First-principles data

ScAl3C2O2 (P3m1); r²SCAN; computed band gap 0.7 eV
Cu2CdSiSe4 (I-4); HSE; computed band gap 1.7 eV
open-framework Si (Si24) (Cmcm), (001) surface, 12.8 Å film, hydrogen-capped; HSE06@PBE; computed band gap 1.1 eV; vs observed: bulk Si (Cmcm): band gap = 1.29 eV (powder, optical absorption edge)
inverse perovskite LiBaF3, at 2 GPa; PBE0@PBE; computed band gap 9.7 eV; vs observed: LiBaF3 (Pm-3m) at ambient pressure: optical gap = 10.08 eV (single crystal, VUV absorption edge)
Rb6Hg3Ge4O12 (P1); HSE; computed band gap 3.4 eV
ordered In0.5Al0.5N (P3m1); GW (G₀W₀@PBE); computed band gap 1.9 eV; vs observed: In0.5Al0.5N (alloy, wurtzite, P63mc): optical gap = 2.56 eV (film, sputtered on sapphire, degenerate n-type 10^20-10^21 cm-3, Burstein-Moss shifted)
Hg3CdS2Te2 (P4/mmm), at 1.5 GPa; rSCAN; computed band gap 0.0 eV
Mg2PoTe (Pbam); r2SCAN+rVV10; computed band gap 2.3 eV
NaInS2 (R-3m); GGA-PBEsol; computed band gap 1.8 eV; vs observed: band gap = 2.3 eV
Hf2NbO6Br (P1); HSE; computed band gap 2.1 eV
YNb3S6 (R32); r²SCAN; computed band gap 0.7 eV
YScAlN3 (P3m1); DFT-LDA; computed band gap 0.2 eV